[DFT-r2SCAN] La3IrIn3Si2 in P-62m: number of 5s electrons per indium atom in filled states = 1.1, occupied In 5s band center relative to the Fermi level = -6.11 eV, number of 5p electrons per indium atom in filled states = 2.0, occupied In 5p band center relative to the Fermi level = -3.14 eV, number of 3p electrons per silicon atom in filled states = 2.9, occupied Si 3p band center relative to the Fermi level = -2.36 eV
[DFT-r2SCAN] TbOs2Si2 in I4/mmm: plasma frequency = 4.84 eV, Fermi-surface rms average of v_F = 5.46 ×10⁵ m/s, interconnect figure of merit ρλ = 12.1 ×10⁻¹⁶ Ω m², minimum plasma frequency = 4.34 eV, plasma frequency along the direction where it is highest = 5.70 eV, resistivity scaling figure of merit ρλ for the best axis = 9.06 ×10⁻¹⁶ Ω m²
[r²SCAN+rVV10] Zr3TaS8 in R-3m: CIELAB lightness L* = 68, a* = -5, colour coordinate b* = -2, chroma (C*_ab) = 5
[DFT-r2SCAN] La4RuCu in C2/c: V_zz(Ru) = 12.5 ×10²¹ V/m², EFG asymmetry parameter η at the Ru site = 0.22, magnitude of the Ru quadrupole coupling constant = 139 MHz, max. NQR freq. (Ru) = 41.2 MHz, V_zz(Cu) = 1.38 ×10²¹ V/m², EFG asymmetry parameter η at the Cu site = 0.22
[r²SCAN+rVV10 with HSE06 band edges] Ba2HfSe2S2 in I4/mmm, Se-on-S antisite defect, in the growth that favours it most (remark: further charges may be stable): energy of defect formation with the Fermi level at the gap centre = 0.30 eV
[DFT-r2SCAN] cubic RbCdF3 in Pm-3m: second-order elastic constant C11 = 125 GPa, second-order elastic constant C12 = 36.2 GPa, second-order elastic constant C44 = 18.4 GPa [expt.: C11 109.6 GPa, C12 37.3 GPa, C44 20.4 GPa]
[DFT-r2SCAN] BaLa4Si3O13 in P63: second-order elastic constant C11 = 193 GPa, second-order elastic constant C12 = 85.4 GPa, second-order elastic constant C13 = 82.1 GPa, second-order elastic constant C33 = 206 GPa, second-order elastic constant C44 = 50.6 GPa
[DFT-r2SCAN] Ag7In2Ga2 in C2/m: 450 nm reflectance = 75 %, 550 nm reflectance = 78 %, 633 nm reflectance = 78 %, 650 nm reflectance = 78 %
[DFT-r2SCAN] Ba5Sr in Cmmm: magnetization M = 0.2 μ_B/atom
[r²SCAN+U] CoMn(PO4)2 in P21/m: mean force-constant self-term for Co = 256 N/m, mean force-constant self-term for Mn = 305 N/m, mean force-constant self-term for P = 939 N/m, mean force-constant self-term for O = 341 N/m
[r²SCAN with HSE06 band edges] BaAgSF in P4/nmm, missing Ag atom, in the growth that favours it most: energy of defect formation with the Fermi level at the gap centre = -0.10 eV
[r²SCAN+rVV10] Sr4RhCl3 in P2/c: mean net atomic charge of Sr from Bader analysis = 1.34 e, mean net atomic charge of Rh from Bader analysis = -2.57 e, mean net atomic charge of Cl from Bader analysis = -0.93 e
[DFT-r2SCAN] Sr2Pt4Ga3Bi in P-4m2: interband imaginary permittivity ε″ at 0.5 eV = 88, interband imaginary permittivity ε″ at 0.75 eV = 54, interband imaginary permittivity ε″ at 1 eV = 37, interband imaginary permittivity ε″ at 1.25 eV = 28, interband imaginary permittivity ε″ at 1.5 eV = 25, interband imaginary permittivity ε″ at 2 eV = 16
[G0W0's levels and their symmetry (from r²SCAN, with HSE06's spin-orbit coupling)] anti-Ruddlesden-Popper Ca4Sb2O in I4/mmm, start: r²SCAN: energy margin of the class assignment at the G0W0 level = 2.28 eV, signed inversion gap at the G0W0 level (negative when bands are inverted) = 2.28 eV
[DFT-r2SCAN] Ba3Bi2TeO9 in P-3c1, (0001) surface, ending in half a plane of Te over 3 O: surface energy per unit area = 0.9 J m⁻²
[r²SCAN+rVV10] SrPtBi in I41md: V_zz(Sr) = 1.29 ×10²¹ V/m², EFG asymmetry parameter η at the Sr site = 0.95, magnitude of the Sr quadrupole coupling constant = 9.53 MHz, max. NQR freq. (Sr) = 1.47 MHz, V_zz(Bi) = -8.35 ×10²¹ V/m², EFG asymmetry parameter η at the Bi site = 0.44
[PET-OMat-S+D3(BJ) (machine-learned potential)] CsNaHgSe2 in I-4m2: lowest optical phonon frequency at Γ (imaginary shown as negative) = 45.77 cm⁻¹
[DFT-r2SCAN] Mg4Cu3Au in P4/mmm: interband imaginary permittivity ε″ at 0.5 eV = 36, interband imaginary permittivity ε″ at 0.75 eV = 21, interband imaginary permittivity ε″ at 1 eV = 27, interband imaginary permittivity ε″ at 1.25 eV = 20, interband imaginary permittivity ε″ at 1.5 eV = 20, interband imaginary permittivity ε″ at 2 eV = 15
[DFT-r2SCAN] Fe6Pd12Au in R-3: plasma frequency = 5.02 eV, Fermi-surface rms average of v_F = 4.80 ×10⁵ m/s, interconnect figure of merit ρλ = 13.9 ×10⁻¹⁶ Ω m², minimum plasma frequency = 4.94 eV, plasma frequency along the direction where it is highest = 5.17 eV, resistivity scaling figure of merit ρλ for the best axis = 13.2 ×10⁻¹⁶ Ω m²
[DFT-r2SCAN] Sr2Nb5O9(100) slab in P4/mmm, outermost layer Sr2NbO4, subsurface Nb4O5: workfunction = 1.6 eV
[DFT-r2SCAN] AlH3 in R-3c: average phonon frequency of the Al atoms = 305 cm⁻¹, average phonon frequency of the H atoms = 1146 cm⁻¹
[DFT-HSE06] cuprite (copper(I) oxide), complex formed by a Cl-for-O substitution and a missing O atom: association energy (isolated defects minus complex) for (Cl_O-V_O)⁺ from Cl_O⁺ + V_O⁰ = 0.48 eV, association energy (isolated defects minus complex) for (Cl_O-V_O)⁰ from Cl_O⁰ + V_O⁰ = 0.56 eV
[r²SCAN+rVV10] W2SeTe3 in P-6m2: unit-cell parameter a = 3.474 Å, c-axis length = 27.94 Å
[DFT-r2SCAN] YHfSi in P4/nmm: plasma frequency = 2.89 eV, Fermi-surface rms average of v_F = 3.57 ×10⁵ m/s, interconnect figure of merit ρλ = 22.1 ×10⁻¹⁶ Ω m², minimum plasma frequency = 1.69 eV, plasma frequency along the direction where it is highest = 3.33 eV, resistivity scaling figure of merit ρλ for the best axis = 17.0 ×10⁻¹⁶ Ω m²
[HSE06 + spin-orbit coupling] silver metagermanate in Cmc21: Seebeck coefficient along a at zero doping and T = 600 K = -482 μV/K, Seebeck coefficient along a at zero doping and T = 900 K = -359 μV/K, intrinsic S_bb(600 K) = -928 μV/K, intrinsic S_bb(900 K) = -642 μV/K, thermopower S (undoped, c direction, 600 K) = -879 μV/K, thermopower S (undoped, c direction, 900 K) = -592 μV/K
[DFT-r2SCAN] ytterbium(II) borohydride in Fddd: shortest B–H distance = 1.22 Å, shortest Yb–H distance = 2.31 Å
[DFT-r2SCAN] Y3(BO3)S3 in P-1: shortest B–O distance = 1.37 Å, shortest Y–O distance = 2.23 Å, shortest Y–S distance = 2.72 Å
[DFT-r2SCAN] CaScAgSn in F-43m: 450 nm reflectance = 45 %, 550 nm reflectance = 41 %, 633 nm reflectance = 45 %, 650 nm reflectance = 46 %
[r²SCAN+rVV10] CdIn2SiAs4 in I-42m, at 600 K: κ_L along a in a single 100 nm grain = 2.1 W/(m·K), lattice thermal conductivity along the b axis within a single 100 nm grain = 2.1 W/(m·K), c-axis lattice thermal conductivity of a single 100 nm grain = 1.8 W/(m·K)
[r²SCAN+rVV10] Hf2Se3S in P-3m1: theoretical min. direct gap = 0.97 eV, theoretical E_g (with SOC) = 0.68 eV [expt.: Hf2Se3S (alloy, P-3m1): band gap 1.35 eV (300 K, optical absorption edge)]
[DFT-r2SCAN] Cs3Bi(PO4)2 in P-3m1: number of 5p electrons per cesium atom in filled states = 5.9, occupied Cs 5p band centre relative to the VBM = -6.73 eV, number of 6s electrons per bismuth atom in filled states = 1.8, occupied Bi 6s band centre relative to the VBM = -7.71 eV, number of 6p electrons per bismuth atom in filled states = 1.2, occupied Bi 6p band centre relative to the VBM = -5.23 eV
[DFT-r2SCAN] erbium ruthenate in Fd-3m: second-order elastic constant C11 = 357 GPa, second-order elastic constant C12 = 146 GPa, second-order elastic constant C44 = 96.6 GPa